Computed values

indium aluminum nitride (In2AlN3) (Imm2)
functional: PBEsol
calculated energy band gap: 0.54 eV

rutile GeO2, -1.2% (001) biaxial strain
functional: HSE06
calculated energy band gap: 3.70 eV
measured: unstrained GeO2 (rutile, P42/mnm): band gap 4.68 eV (10 K, optical absorption)

Al2InN3 (P-3m1)
functional: LDA
calculated energy band gap: 2.37 eV

Be2LuCN (P3m1)
functional: r2SCAN
calculated energy band gap: 0.82 eV